Computed values

BaCu2Ga5 (Immm), (010) surface, 7.1 Å film / r2SCAN / mean distance to the nearest neighbour 2.556 Å / distance between the film's outermost nuclei 5.941 Å / shortest distance between two atoms 2.345 Å
YSc2Pt (Cmcm) / r2SCAN / states at the Fermi level per eV per atom of its element (Y 4d) 1.38 / states at the Fermi level per eV per atom of its element (Sc 3d) 1.30 / states at the Fermi level per eV per atom of its element (Pt 5d) 0.14
Co9Nb6Sb8 (F-43m, #216) / r2SCAN / net moment 0.00 μB/atom
ScPoBr (Pmmn, #59), isolated sheet, 2 ML / rVV10 / cleavage energy 0.29 J/m2
MgKP3O9 (R3, #146) / HSE06 / calculated band gap 7.51 eV
Li4B2O5 (C2/c, #15) / HSE06 / calculated least direct gap 6.96 eV
V3NbO6 (R3, #146) / r²SCAN+U / shear modulus 88 GPa / Young's modulus 229 GPa
IrTl2Br2F4 (C2/m, #12) / r²SCAN+rVV10 / magnetisation 0.063 T
Mn2Ge (P-62m, #189) / r2SCAN / plasma frequency 3.38 eV / rms Fermi velocity 3.75 ×10⁵ m/s / resistivity times mean free path 19.1 ×10⁻¹⁶ Ω m² / lowest plasma frequency 3.11 eV / highest plasma frequency 3.87 eV / resistivity times mean free path along best axis 11.4 ×10⁻¹⁶ Ω m²
ordered Hf0.5Ti0.5O2 (P-1, #2), Nb substituting for Ti / r²SCAN with HSE06 band edges / unpaired electrons (charge +1) 0.00 / unpaired electrons (charge 0) 1
interface between Au (001) and Al-terminated LiAlO2 (101) (γ-LiAlO2 type) / r²SCAN+rVV10 with HSE06 band edges / electron barrier 3.81 eV
Pt5CaSi2 (Immm, #71) / r2SCAN / resistivity times mean free path along worst axis 31.4 ×10⁻¹⁶ Ω m²
CaPbSiO5 (C2/c) / HSE06 / calculated band gap 3.33 eV
CsGaS2-mC16 (C2/c) / r²SCAN+rVV10 / volume 30.2 Å³/atom; vs experimental value: volume = 30.83 Å³/atom (diffraction)
C10H10BrClN2OS (P-1, #2) / r²SCAN+rVV10 / elastic constant (C24) -0.2 GPa / elastic constant (C25) -2.0 GPa / elastic constant (C26) 2.9 GPa / elastic constant (C34) -4.3 GPa / elastic constant (C35) 2.8 GPa / elastic constant (C36) 1.6 GPa
IrLaBa (R-3m, #166) / r²SCAN+rVV10 / absorption of a small sphere in water (400 to 700 nm) 17 μm²/μm³ / absorption of a small sphere in water (700 to 1350 nm) 9.2 μm²/μm³
R-3m CuRhO2(01-12) on Pnnm FeAs2(101) / r²SCAN+rVV10 / work of separation 2.07 J/m² / shortest distance across 1.98 Å / interface dipole 0.01 eV
V7Li2Si4S16 (Pm, #6) / HSE06 / calculated band gap 2.69 eV
CrSO4F(001) surface (C2/c, #15), a half layer of Cr termination above O / r²SCAN+U / surface energy 1.06 J/m2
ordered Mg0.5Cd0.5S (C2/m, #12) / r2SCAN / r2SCAN gap without the coupling 2.51 eV
Sr3AlIn2 (P4/mmm) / PBEsol (remark: doubtful) / density of states within about 0.2 eV of the Fermi level 0.584 states/eV per atom
Al2Si2O7 (C2/c, #15) / r2SCAN / electronic permittivity 2.71 / lowest optical vibration at Γ 130 cm⁻¹ / highest vibration at Γ, with the longitudinal shift 1182 cm⁻¹
CuIrYSi2 (I-4m2, #119) / r2SCAN / field gradient Vzz (Si) -1.78 ×10²¹ V/m²
Al2Ga2BP5 (R3m, #160) / PBEsol / energy of formation -0.32 eV/atom
ZrNbFe4Sn2 (P4/mmm), (111) surface / r²SCAN+rVV10 / surface energy 2.05 J/m2
Ca2Ba3Si2N6 (C2/c, #15), O substituting for N, Wyckoff position 8f (0.06, 0.45, 0.37), at the chemical potential limit most favorable to the defect / r²SCAN with HSE06 band edges (remark: further charges may be stable) / formation energy with Fermi level at valence band top (charge +1) -1.05 eV
W2C3 (P63/mmc, #194) / rVV10 / density of states within about 0.2 eV of the Fermi level 0.158 states/eV per atom
Co3NbO8 (Cc) / r²SCAN+U / electron mass (along b) 4.5 m_e / electron mass (at 2° from a) 5.2 m_e
Tb2SiCl2 (P-3m1, #164), S substituting for Cl / r²SCAN+rVV10 with HSE06 band edges (remark: 4f levels left out) / transition level above valence band (0/-1) 0.03 eV / transition level below conduction band (0/-1) 0.16 eV
CdLi2SiO4 (Pmn21, #31), electron transport / HSE06+SOC / Seebeck coefficient at 300 K (doping 1e+18 per cm³) -386 μV/K / Seebeck coefficient at 300 K (doping 1e+19 per cm³) -198 μV/K / Seebeck coefficient at 300 K (doping 1e+20 per cm³) -61 μV/K
D03 Fe3Ge / PBEsol / current weighted mean free path at 300 K 15 nm / currents spin polarisation towards the majority 60 %
Cd16Hg15MgO32 (C2/m, #12) / r²SCANh / net moment 0.00 μB/atom